DFT results

Al2 Lu1 O6 Y1 (space group P3̄m1), uniaxially strained by -1% along [11̄00]; PBEsol; hole mass (harmonic mean over directions): 1.226 m_e; energy relative to the unstrained cell: 0.718 meV/atom; uniaxial stress, positive in tension: -1.833 GPa
La2Ir (space group Pnma); r2SCAN; states at the Fermi level per eV per atom of its element (La 5d): 0.74; states at the Fermi level per eV per atom of its element (La 4f): 0.071; states at the Fermi level per eV per atom of its element (Ir 5d): 0.11
Co2 Cu1 Sc2 Zn5 (space group P4/mbm); r2SCAN; mean Bader basin volume (Sc): 11.1 Å³; mean Bader basin volume (Co): 15.1 Å³; mean Bader basin volume (Cu): 15.8 Å³; mean Bader basin volume (Zn): 15.7 Å³
Cs1 Li1 Se2 Zn1 (space group I4̄m2); r²SCAN+D3(BJ); calculated smallest direct gap: 2.613 eV
BaMoO4 (space group C2/c), Ir substituting for Mo, 1 in 4; PBEsol; calculated widest gap near the Fermi level: 1.621 eV; calculated gap between filled and empty levels: 0.396 eV [measured: undoped BaMoO4 (I41/a): band gap = 4.43 eV (Urbach fit of absorption edge)]
La2 N6 P2 Sr1 (space group P1̄); HSE06; calculated band gap: 2.9 eV
Mg1 Mo1 N2 (space group P6₃mc); PBEsol+DMFT; calculated band gap: 0.7 eV
TaNi₂(110) deposited on TiS₂(0001); r²SCAN+rVV10; shortest distance across: 2.28 Å; interface dipole: -1.02 eV